hexagonal Zr₅Si₃P in P6₃/mcm | r2SCAN | field gradient Vzz (Si): 3.05 ×10²¹ V/m² | field gradient's asymmetry (Si): 0.76 | field gradient Vzz (P): 4.26 ×10²¹ V/m² | field gradient's asymmetry (P): 0.00
orthorhombic CeGdSe₄S₂ in Amm2 | r²SCAN+rVV10 | plasma frequency: 6.03 eV | rms Fermi velocity: 8.61 ×10⁵ m/s | resistivity times mean free path: 17.6 ×10⁻¹⁶ Ω m² | highest plasma frequency: 7.39 eV | resistivity times mean free path along best axis: 11.7 ×10⁻¹⁶ Ω m² | spin polarisation of current: -25 %
Mn2Co3Al in Cmmm | HISS (remark: doubtful: the cell isn't fully relaxed) | computed band gap: 0.00 eV
orthorhombic Hf₆Zr₃N in Cmc2₁ | r2SCAN | field gradient Vzz (N): -0.43 ×10²¹ V/m² | field gradient's asymmetry (N): 0.36 | quadrupole coupling size (N): 0.210 MHz | highest NQR line (N): 0.177 MHz
MgCoRhSn in F-43m | r2SCAN | nearest neighbours (Co–Sn): 2.70 Å | nearest neighbours (Mg–Co): 2.70 Å | nearest neighbours (Mg–Rh): 2.70 Å
(001) monoclinic Tl₂Se₃ surface in C2/c, Se termination above Se and Tl and, on the other side, Se termination above Tl | r²SCAN+rVV10 | mean surface energy: 0.30 J/m² | mean tensile surface stress averaged over directions: 0.2 N/m
galena (PbS) in Fm-3m | LDA | longitudinal speed of sound in a polycrystal: 3.756 km/s | transverse speed of sound in a polycrystal: 2.105 km/s | elastic Debye temperature: 238.9 K; vs expt.: longitudinal speed of sound = 3.77 km/s (galena), transverse speed of sound = 2.049 km/s (295 K, Voigt-Reuss-Hill average of measured elastic constants), Debye temperature = 225 K (NaCl type, calorimetric)
(010) orthorhombic PuOsB₄ surface in Cmmm, thickness t = 14.1 Å | LDA (remark: not the ground state) | density of states within about 0.2 eV of the Fermi level: 1.103 states/eV per atom | spin polarisation near the Fermi level: 75.65 % | largest spin moment on one atom: 4.223 μB
hexagonal MnBe₂ in P6₃/mmc | r2SCAN | reflectance (450 nm): 50 % | reflectance (550 nm): 52 % | reflectance (633 nm): 54 % | reflectance (650 nm): 55 %
monoclinic YTa(PO₄)₂(SO₄) in Cc | r2SCAN | electron Frohlich coupling: 8.01 | hole Frohlich coupling: 8.23 | mean longitudinal polar phonon: 73 meV
hexagonal Zr₃Pd₂ZnAl₃ in P6̄2m | r2SCAN | colour CIELAB (L*): 79 | colour CIELAB (a*): 2 | colour CIELAB (b*): 0.00 | colour CIELAB (C*): 2
trigonal Cs₃TlMn₂Cl₈ in P3̄m1 | r²SCAN+U+rVV10 | band centre from the valence band top (filled shells, Mn 3d): -2.60 eV | electrons per atom (filled shells, Cl 3p): 5.7 | band centre from the valence band top (filled shells, Cl 3p): -2.06 eV